First-principles data

Ag2 Cu2 Te4 Ti1 (space group I-42m, no. 121); HSE06; unit cell dimension a 6.115 Å; c-axis lattice parameter 13.05 Å; theoretical density 6.134 g/cm3; average nearest-neighbor distance 2.642 Å; minimum first-shell coordination distance d_min of Ti 2.635 Å; maximum distance from Ti to its first-shell neighbors 2.635 Å
ZrPdGa2 (space group P4/mmm); r²SCAN; spectral position of the reflectivity minimum 490 nm; R_min at the reflectivity dip 42 %
Ge4 Ir3 Pd1 Y2 (space group P-4m2, no. 115); r²SCAN; elastic constant C11 211 GPa; elastic constant C12 110 GPa; elastic constant C13 147 GPa; elastic constant C33 232 GPa; elastic constant C44 54.1 GPa; elastic constant C66 31.9 GPa
Eu3S4 (europium(II,III) sulfide) (space group I-43d, no. 220); optB88-vdW; atomic volume 22.4 Å³/atom [measured: volume 20.52 Å³/atom (diffraction)]
SrAl2Sb2O7 (space group R-3); r²SCAN; net spin moment 0.00 Bohr magnetons per atom
Li2 Na1 P1 S4 (space group I-42m, no. 121); r²SCAN; ΔE_hull 0.0 meV/atom; cohesive energy 3.52 eV/atom; theoretical density 2.04 g/cm3
Ca1 Li1 P1 (space group Pnma, no. 62); r2SCAN shifted to the HSE06 gap; calculated absorption edge offset above Eg 0.51 eV; photon energy at which the direct absorption coefficient reaches 10 μm⁻¹ 3.01 eV; direct absorption coefficient at 589 nm 0.020 per μm; ideal solar cell efficiency for a 0.5 μm thick absorber with direct absorption only 11.4 %
KNp2Br6 (space group C2/m); HSE06; calculated min. direct gap 1.32 eV
ordered Cs0.5Li0.5PuS2 (space group Cmcm, no. 63); r2SCAN+rVV10 shifted to the HSE06 gap; zero-frequency electronic refractive index 2.41; high-frequency dielectric constant 5.79; refractive index at 589 nm 2.38
Sr2CaTe3 (space group P-3m1); WC; hole eff. mass (directional harmonic avg.) 0.331 m0
Ge1 Rb2 S4 Zn1 (space group Fddd, no. 70); HSE06; calculated min. direct gap 4.03 eV; calculated energy gap including spin-orbit interaction 4.03 eV
ZrWMoO8 (zirconium tungsten molybdate) (space group R3, no. 146); r²SCAN; ΔE_hull 20 meV/atom; cohesive energy 6.42 eV/atom; theoretical density 5.01 g/cm3; ΔHf (incl. SOC) -2.594 eV/atom
AuSb2 (space group Pa-3); r²SCAN; theoretical density 9.58 g/cm3; decomposition energy (negative if stable) -48 meV/atom; cohesive energy 2.90 eV/atom; density of states at the Fermi level 0.42 per eV per atom [measured: density 9.98 g/cm³ (aurostibite, pyrite type, synthetic material)]
SrCN2 (01-12)/AgInTe2 (001) interface; r2SCAN+rVV10 with HSE06 band edges; valence-band edge of SrCN2 above that of AgInTe2 -0.0318 eV; conduction-band edge of SrCN2 above that of AgInTe2 3.58 eV
Bi1 Ca2 Pd2, slab model of the (100) surface, thickness ≈ 8 Å, indices referred to the ordered cell; rev-vdW-DF2; electron work function 2.95 eV
Ga6 La1 Y1 (space group P4/mmm, no. 123); r²SCAN; average Bader volume of La 21.2 Å3; average Bader volume of Y 15.6 Å3; average Bader volume of Ga 21.3 Å3